Computed values

| formula | space group | system | theory | γ [mJ/(mol K²)] | measured |
|---|---|---|---|---|---|
| WC-type molybdenum phosphide (MoP) | - | - | PBEsol+DMFT | 2.030 | Sommerfeld coefficient 2.38 mJ/(mol K²) (from the heat capacity, on a single crystal) |
| Mg₄NiPdAl₂ | P6̄m2, No. 187 | (1+1) SL | PBEsol+DMFT | 6.456 | - |
| molybdenum digermanide (MoGe₂) | P6₂22, No. 180 | (0001) slab, 6.7 Å thick layer | PBEsol+DMFT | 7.551 | - |
| Fe4C2AsSe | P-6m2 | - | PBEsol+DMFT | 46.408 | - |